crystal; space group; case; functional; result; observed
Mg2VO3(PO4); Cm; point defect v_O (q = 0), site 2a at 0.52 0 0.53, O-rich; r2SCAN meta-GGA; "ΔE_f without atomic relaxation 5.51 eV; change in net magnetic moment 0.0 μB"; -
RbPaOBr4; C2/m; -; r²SCAN+rVV10; "layer thickness d (between outermost atomic centres) 3.82 Å; center-to-center distance between adjacent layers in the bulk 6.38 Å; distance of closest approach between atoms of different layers 3.89 Å"; -
BaMgCoF6; C2/c; -; r²SCAN+U; "band gap pressure coefficient -10.5 meV/GPa; calculated dE_g/d ln V 0.69 eV; calculated a_V (lowest direct gap) 0.72 eV; log-log slope of magnetic moment versus volume -0.01; B 65.8 GPa"; -
MnP-type NiSi; Pnma; -; SevenNet-l3i5 (machine-learned potential); atomic volume 12.2 Å³/atom; volume 12.10 Å³/atom (diffraction)